First-principles data

tetragonal Tb-Au-Bi compound Tb$_5$Au$_2$Bi (I4/mcm); DFT-r2SCAN; mean Bader charge (Tb) 1.30 e; mean Bader charge (Au) -2.25 e; mean Bader charge (Bi) -1.92 e
hexagonal vanadium sulfide VS (P6$_3$/mmc), (11-20)-oriented surface, terminated by S over V; DFT-r2SCAN; surface energy 1.31 J/m²
tetragonal Mg-Au-Al-Ga compound Mg$_2$Au$_2$AlGa (P-4m2); optB88-vdW; theoretical band gap 0.00 eV
orthorhombic Y-Rh-Zn compound Y$_6$RhZn$_5$ (Cmmm), (010)-oriented surface, 22.2 Å film; DFT-r2SCAN; density of states within about 0.2 eV of the Fermi level 0.698 states/eV per atom
hexagonal terbium copper silicide TbCuSi (P6$_3$/mmc); DFT-r2SCAN; mean Bader charge (Tb) 1.62 e; mean Bader charge (Cu) -0.59 e; mean Bader charge (Si) -1.03 e
In$_2$Te$_5$(I) (Cc); r²SCAN + spin-orbit coupling (remark: The undoped crystal's own electrons and holes change the coefficient by 10 μV/K or more up to 10¹⁸ per cm³ at 900 K, and the second set's often at heavier doping and lower temperature too. Those values hang on the gap, and on giving electrons and holes the same relaxation time. r2SCAN usually makes a gap too narrow. HSE06 gives these bands a gap of 1.22 eV); undoped conductivity over relaxation time (600 K) 0.00075 ×10¹⁸ per Ω m s; undoped conductivity over relaxation time (900 K) 0.029 ×10¹⁸ per Ω m s
MgSnTe2 (P3m1); r²SCAN+rVV10; nearest neighbours (Mg–Te) 2.79 Å; nearest neighbours (Sn–Te) 3.02 Å
PbC12N4H10Cl2 (P-1), holes; HSE06 + spin-orbit coupling; Seebeck coefficient at 600 K (doping 1e+18 per cm³) 732 μV/K; Seebeck coefficient at 600 K (doping 1e+19 per cm³) 534 μV/K; Seebeck coefficient at 600 K (doping 1e+20 per cm³) 335 μV/K; Seebeck coefficient at 600 K (doping 1e+21 per cm³) 130 μV/K
orthorhombic Ta-Mo-Fe compound Ta$_4$Mo$_3$Fe (Pmmm); DFT-r2SCAN; shear modulus 96.2 GPa; Young's modulus 253 GPa; Poisson ratio 0.31; density 13.7 g/cm³; hydrostatic bulk modulus 227 GPa; universal anisotropy index 0.29
monoclinic barium gallium silicide Ba$_3$Ga$_4$Si$_2$ (C2/m), (100)-oriented surface, terminated by Ga over Si; DFT-r2SCAN; work function 3.82 eV
Zn2Ga5Al2 (P-1); DFT-r2SCAN; volume 17.4 Å³ per atom
trigonal ytterbium zinc antimonide YbZn$_2$Sb$_2$ (P-3m1); r²SCAN+rVV10 (remark: metallic, and in good metals electrons carry most of the heat); electronic thermal conductivity by Wiedemann Franz at 300 K (r2SCAN) 12 W/(m K); bulk over shear modulus 2.78; longitudinal sound speed 3.33 km/s; transverse sound speed 1.64 km/s; mean sound speed 1.84 km/s; Debye temperature 189 K; minimum lattice thermal conductivity 0.44 W/(m K) [measured: Debye temperature 204 K (trigonal CaAl2Si2 type, calorimetric, specific heat)]
monoclinic Bi1 F7 Si1 (P2$_1$); DFT-r2SCAN (remark: signs depend on the cell's orientation); piezoelectric strain coefficient (d34) -3.9 pC/N; piezoelectric strain coefficient (d36) -2.5 pC/N
tetragonal As2 Cu1 Ga3 Te2 (P-4m2); the study of doping limits (r²SCAN, against HSE06's band edges); n-type doping limit below the conduction-band bottom 0.25 eV; p-type doping limit above the valence-band top -0.38 eV; higher doping limit 0.25 eV
cubic V-Co-Ga compound V$_3$Co$_3$Ga$_2$ (Pn-3m); DFT-r2SCAN; states at the Fermi level 0.52 per eV per atom
AgAlSiSe4 (I-4); r²SCAN+rVV10; electron mass (in the ab plane) 0.22 m_e; electron mass (along c) 0.61 m_e
rhombohedral Ca-Au compound Ca$_{13}$Au$_7$ (R-3); DFT-r2SCAN; shear modulus 9 GPa; Young's modulus 25 GPa
tetragonal niobium arsenide NbAs (I4$_1$md); DFT-r2SCAN; theoretical band gap 0.00 eV [measured: band gap 0 eV (a metal, no gap)]
Sc5In4Al (P4/mmm); DFT-r2SCAN; log moment slope with log volume 0.67; hydrostatic bulk modulus 73.6 GPa
tetragonal scandium nickel copper silicide Sc$_2$Ni$_3$CuSi$_4$ (P-4m2); DFT-r2SCAN; quadrupole coupling size (Cu) 3.03 MHz; highest NQR line (Cu) 1.51 MHz
tetragonal Nb5 S2 Se2 (P4$_2$/n); DFT-r2SCAN; bulk modulus 131 GPa
rhombohedral zinc gallium rhodium oxide Zn$_3$GaRhO$_6$ (R3m), at 600 K; DFT-r2SCAN; lattice thermal conductivity 13 W/(m K); isotopically pure lattice thermal conductivity 14 W/(m K); lattice thermal conductivity in 100 nm grains 9.1 W/(m K); lattice thermal diffusivity 3.8 mm²/s; isochoric heat capacity 3.44 MJ/(m³ K); heat capacity weighted anharmonic linewidth percent of frequency 2.3
tetragonal Fe-Ir compound FeIr$_3$ (I4/mmm); PBEsol+DMFT; largest lasting moment of a d shell in the paramagnet 1.527 μB; largest instantaneous moment of a d shell 2.292 μB; mass enhancement of the quasiparticles 2.092
Sc2WO6 (P321), electrons; r²SCAN + spin-orbit coupling; highest power factor over relaxation time (300 K) 4.3 ×10¹⁰ W/(m K² s); highest power factor over relaxation time (600 K) 6.4 ×10¹⁰ W/(m K² s); highest power factor over relaxation time (900 K) 7.6 ×10¹⁰ W/(m K² s)